Compound, Symmetry, System, measured, Theory, Remark, Result
PtS, P42/m, shear strain of +2.25% between the [100] and [001] directions, "unstrained PtS (P42/mmc): band gap 1.4 eV (powder, diffuse reflectance)", HSE06, -, computed lowest direct band-gap energy E_dir 1.368 eV; energy relative to the unstrained structure 1.354 meV per atom; shear stress 1.133 GPa
Cu2S4SiZn, Ama2, -, "Cu2S4SiZn (wurtz-stannite, Pmn21): smallest direct gap 3.39 eV (single crystal, E perpendicular to c, extrapolated to 0 K, piezoreflectance)", r²SCAN0, -, computed lowest direct band-gap energy E_dir 3.381 eV
RhSbZr, F-43m, V_Zr center, -, r²SCAN with HSE06 band edges, -, "zero-phonon line for hole capture in charge state -4 0.79 eV; relaxation energy for hole capture in charge state -4 0.12 eV; ⟨ħω⟩ (h⁺ capture, initial q = -4) 17 meV; E_em (radiative h⁺ capture, initial charge -4) 0.67 eV"
CoIr3, Imm2, "(100)-oriented surface, 5.4 Å thick film", -, vdW-DF-C09, -, net magnetization 0.58 μB/atom
KP2TeO8, P-3, -, -, r2SCAN, -, EFG V_zz (K) 2.55 ×10²¹ V/m²; EFG asymmetry parameter η at the K site 0.00; abs(C_Q) for K 3.72 MHz; highest zero-field quadrupole resonance frequency of the K nuclei 1.86 MHz; EFG V_zz (P) -5.25 ×10²¹ V/m²; EFG asymmetry parameter η at the P site 0.00
YNi6Ga4, P-6m2, -, -, r2SCAN, -, E_f -0.43 eV atom⁻¹
Hg2BeTe3, Cmc21, electrons, -, r²SCAN + spin-orbit coupling, "The undoped crystal's own electrons and holes change the coefficient by 10 μV/K or more up to 10¹⁸ per cm³ at 900 K, and the second set's often at heavier doping and lower temperature too. Those values hang on the gap, and on giving electrons and holes the same relaxation time. r2SCAN usually makes a gap too narrow. HSE06 gives these bands a gap of 0.93 eV", maximum power factor divided by relaxation time at room temperature 3.2 ×10¹⁰ W/(m K² s); maximum power factor divided by relaxation time at 600 K 17 ×10¹⁰ W/(m K² s); maximum power factor divided by relaxation time at 900 K 37 ×10¹⁰ W/(m K² s)
As2CaIrRu, I-4m2, -, -, r2SCAN, -, EFG V_zz (Ca) -1.30 ×10²¹ V/m²; EFG asymmetry parameter η at the Ca site 0.00; abs(C_Q) for Ca 1.29 MHz; highest zero-field quadrupole resonance frequency of the Ca nuclei 0.276 MHz; EFG asymmetry parameter η at the Ru site 0.00
P3SZr2, P4mm, (001)-oriented surface, -, r2SCAN, -, γ_surf 0.58 J/m^2
BaCaO48P12Zr8, P-1, -, -, r2SCAN, -, density-of-states mass of conduction electrons 7.0 mₑ; N_c at room temperature 4.7e+20 per cm³; gap to the next-higher conduction band 0.05 eV; m_h* 32 mₑ; hole DOS mass m_dh 19 mₑ; effective valence band density of states (300 K) 2.1e+21 per cm³
CsSe2Y, P63/mmc, -, -, r²SCAN+rVV10, -, hull distance 0.0 meV per atom; atomisation energy per atom 4.68 eV atom⁻¹; volumetric mass density 4.94 g/cm^3
CuMg2InSe4, Cm, -, -, r²SCAN+rVV10, -, energy spacing of the two uppermost valence bands 0.04 eV